Calculated properties

[DFT-r2SCAN] tetragonal FeTaO4 (I4_1/a): maximum magnetic moment on an individual atom = 3.74 μB, magnetisation μ0M = 0.00 T, ferromagnetic stabilization energy relative to the lowest competing magnetic order = -42 meV per magnetic atom; vs experiment: FeTaO4 (P42/mnm): ordered moment = 2.96 μB (for Fe, 77 K)
[DFT-r2SCAN] orthorhombic VMn2C2 (Cmcm): maximum magnetic moment on an individual atom = 2.67 μB, magnetisation μ0M = 0.00 T, abs(P(EF)) = 0.00 %, ferromagnetic stabilization energy relative to the lowest competing magnetic order = -10.8 meV per magnetic atom
[r2SCAN+rVV10] triclinic Cu3VS3 (P-1): maximum magnetic moment on an individual atom = 1.69 μB, magnetisation μ0M = 0.00 T
[DFT-r2SCAN] tetragonal Ni5SiB (P4/mmm) (remark: the magnetic order is undecided): maximum magnetic moment on an individual atom = 0.10 μB, magnetisation μ0M = 0.07 T, abs(P(EF)) = 40 %, ferromagnetic stabilization energy relative to the lowest competing magnetic order = 1 meV per magnetic atom
[DFT-r2SCAN] Co2Sn3 (C2/c): maximum magnetic moment on an individual atom = 0.64 μB, magnetisation μ0M = 0.00 T, abs(P(EF)) = 0.00 %, ferromagnetic stabilization energy relative to the lowest competing magnetic order = -9 meV per magnetic atom
[r2SCAN+U+rVV10] Cu(HSO4)2 (P21/c) (remark: the magnetic order is undecided): maximum magnetic moment on an individual atom = 0.78 μB, magnetisation μ0M = 0.08 T, ferromagnetic stabilization energy relative to the lowest competing magnetic order = 0.0 meV per magnetic atom
[r2SCAN+U+rVV10] monoclinic CoInTeO5 (P2_1/c): maximum magnetic moment on an individual atom = 2.60 μB, magnetisation μ0M = 0.00 T, ferromagnetic stabilization energy relative to the lowest competing magnetic order = -3 meV per magnetic atom
[DFT-r2SCAN] tetragonal Sr4CoFeGa2As2O6 (P-4m2): maximum magnetic moment on an individual atom = 3.01 μB, magnetisation μ0M = 0.00 T, ferromagnetic stabilization energy relative to the lowest competing magnetic order = -151.6 meV per magnetic atom
[DFT-r2SCAN] rhombohedral Th2TcMn3 (R-3m): maximum magnetic moment on an individual atom = 3.56 μB, magnetisation μ0M = 0.34 T, abs(P(EF)) = 2 %, ferromagnetic stabilization energy relative to the lowest competing magnetic order = -98 meV per magnetic atom
[r2SCAN+U] rhombohedral FeAlO3 (R3c): maximum magnetic moment on an individual atom = 3.92 μB, magnetisation μ0M = 0.00 T, ferromagnetic stabilization energy relative to the lowest competing magnetic order = -138 meV per magnetic atom; vs experiment: FeAlO3 (orthorhombic, Pna21): saturation moment per atom = 0.08 μB (powder, approximate, spontaneous magnetization per Fe)
[DFT-r2SCAN] orthorhombic NbVCr (Imma) (remark: the magnetic order is undecided): maximum magnetic moment on an individual atom = 0.24 μB, magnetisation μ0M = 0.00 T, abs(P(EF)) = 0.00 %, ferromagnetic stabilization energy relative to the lowest competing magnetic order = 0.0 meV per magnetic atom
[DFT-r2SCAN] monoclinic K2Ti5Te8 (P2/m) (remark: the magnetic order is undecided): maximum magnetic moment on an individual atom = 0.96 μB, magnetisation μ0M = 0.09 T, abs(P(EF)) = 35 %
[r2SCAN+rVV10] Ag2CuPO4 (P4/nmm) (remark: the magnetic order is undecided): maximum magnetic moment on an individual atom = 0.11 μB, magnetisation μ0M = 0.01 T, abs(P(EF)) = 72 %
[DFT-r2SCAN] orthorhombic Ti6CuGa (Pmna) (remark: the magnetic order is undecided): maximum magnetic moment on an individual atom = 0.34 μB, magnetisation μ0M = 0.00 T, abs(P(EF)) = 0.00 %, ferromagnetic stabilization energy relative to the lowest competing magnetic order = -2 meV per magnetic atom
[DFT-r2SCAN] cubic V2O3 (Ia-3) (remark: the magnetic order is undecided): maximum magnetic moment on an individual atom = 1.65 μB, magnetisation μ0M = 0.91 T, abs(P(EF)) = 100 %, ferromagnetic stabilization energy relative to the lowest competing magnetic order = 3 meV per magnetic atom; vs experiment: ordered moment = 0.4 μB (cubic bixbyite, for V, 4 K, neutron powder diffraction)
[r2SCAN+U] AlV2O4 (C2/m): maximum magnetic moment on an individual atom = 1.85 μB, magnetisation μ0M = 0.00 T, abs(P(EF)) = 100 %, ferromagnetic stabilization energy relative to the lowest competing magnetic order = -196 meV per magnetic atom
[DFT-r2SCAN] tetragonal ScFePt2 (P4/mmm): maximum magnetic moment on an individual atom = 3.05 μB, magnetisation μ0M = 0.00 T, abs(P(EF)) = 0.00 %, ferromagnetic stabilization energy relative to the lowest competing magnetic order = -28 meV per magnetic atom
[DFT-r2SCAN] hexagonal La2Mn3Ni4Ga3 (P6/mmm): maximum magnetic moment on an individual atom = 3.70 μB, magnetisation μ0M = 0.00 T, abs(P(EF)) = 0.00 %, ferromagnetic stabilization energy relative to the lowest competing magnetic order = -69 meV per magnetic atom
[DFT-r2SCAN] tetragonal Fe4CoAl (P4/mmm): maximum magnetic moment on an individual atom = 2.91 μB, magnetisation μ0M = 1.97 T, abs(P(EF)) = 47 %, ferromagnetic stabilization energy relative to the lowest competing magnetic order = 5 meV per magnetic atom
[DFT-r2SCAN] orthorhombic TaMoO4 (Cmmm): maximum magnetic moment on an individual atom = 1.57 μB, magnetisation μ0M = 0.00 T, ferromagnetic stabilization energy relative to the lowest competing magnetic order = -146 meV per magnetic atom
[r2SCAN+rVV10] orthorhombic BaCa2Ru2O7 (Cmc2_1) (remark: the magnetic order is undecided): maximum magnetic moment on an individual atom = 1.09 μB, magnetisation μ0M = 0.31 T, abs(P(EF)) = 100 %, ferromagnetic stabilization energy relative to the lowest competing magnetic order = 0.0 meV per magnetic atom
[DFT-r2SCAN] orthorhombic V2CrTcNiAlB4 (Pmm2) (remark: the magnetic order is undecided): maximum magnetic moment on an individual atom = 0.52 μB, magnetisation μ0M = 0.14 T, abs(P(EF)) = 5 %, ferromagnetic stabilization energy relative to the lowest competing magnetic order = 1 meV per magnetic atom
[r2SCAN+rVV10] triclinic VMoS4F (P1) (remark: the magnetic order is undecided): maximum magnetic moment on an individual atom = 1.77 μB, magnetisation μ0M = 0.08 T, abs(P(EF)) = 48 %, ferromagnetic stabilization energy relative to the lowest competing magnetic order = -67 meV per magnetic atom
[DFT-r2SCAN] YScFe2CoIr (Cm): maximum magnetic moment on an individual atom = 2.81 μB, magnetisation μ0M = 0.72 T, abs(P(EF)) = 44 %, ferromagnetic stabilization energy relative to the lowest competing magnetic order = 85 meV per magnetic atom